crystal & space group & system & theory & remark & result & experimental value \\
\hline
Ag$_5$Pb$_2$O$_6$ & P-31m & indium on the lead site (InPb), 1-in-4 replacement & DFT (PBEsol) & - & density of states within about 0.4 eV of the Fermi level 0.077 states/eV per atom & - \\
V$_4$Mo & R-3m & - & r2SCAN meta-GGA & - & colour CIELAB (L*) 80; colour CIELAB (a*) -1; colour CIELAB (b*) 3; colour CIELAB (C*) 3 & - \\
CuNb$_4$Te$_2$Se$_6$ & C2/m & - & r2SCAN+rVV10 & - & states at Fermi level with spin-orbit coupling 0.46 per eV per atom & - \\
ZrCd3 & Pm-3m & - & r2SCAN meta-GGA & - & plasma frequency 3.52 eV; rms Fermi velocity 3.54 ×10⁵ m/s; resistivity times mean free path 16.2 ×10⁻¹⁶ Ω m² & - \\
AlInN$_2$ (110) [Pmc2$_1$] [wurtzite (10-10)] on a Li$_2$O (111) [Fm-3m] substrate, lattice match 2 & - & - & r2SCAN+rVV10 & - & work of separation 1.78 J/m²; shortest distance across 1.82 Å; interface dipole 2.58 eV & - \\
Hf$_3$Ti$_2$N$_5$ & I4/mmm & - & r2SCAN meta-GGA & - & lattice constant a 3.128 Å; lattice constant c 22.26 Å; density 10.70 g/cm³; mean distance to the nearest neighbour 2.190 Å; shortest distance between two atoms 2.162 Å & - \\
tetragonal Pt$_2$Si & - & -2% axial strain in the [001] direction & r2SCAN meta-GGA & - & lowest optical phonon at the zone centre (negative if imaginary) 148.6 cm⁻¹; resistivity from phonons at 300 K (in the basal plane) 4.911 μΩ cm; resistivity from phonons at 300 K (along c) 3.879 μΩ cm; electron-phonon coupling constant λ 0.296; electrons' mean free path at 300 K 35.75 nm & Pt2Si (I4/mmm): resistivity 35.2 μΩ cm (film, 295 K, four-point probe) \\
TaTi$_2$C$_2$Si & P-3m1 & neutral interstitial carbon (C$_{\mathrm{i}}$), 48-atom host supercell, chemical potentials taken from the elemental phases & r2SCAN+SOC & doubtful: it includes the strain energy of another functional's geometry & formation energy 0.54 eV & - \\